Laboratory data

By experiment, one obtains for NiS2 (Pa-3, 12 atoms per cell, powder) a volume of the conventional unit cell of 184 Å³.
Measurements on H6C5S4Br5 (P-1, 40 atoms per cell, 150 K, diffraction) yield a volume of the conventional unit cell of 723 Å³.
By experiment, one obtains for ErMnO3 (hexagonal, LuMnO3 type, P63cm, 30 atoms per cell, 298 K, cooled from 1100 °C, X-ray diffraction) a volume of the conventional unit cell of 370 Å³.
By experiment, one obtains for CeSb2 (Cmce, Z = 8, 300 K, synchrotron powder X-ray diffraction) a volume of the conventional unit cell of 707 Å³.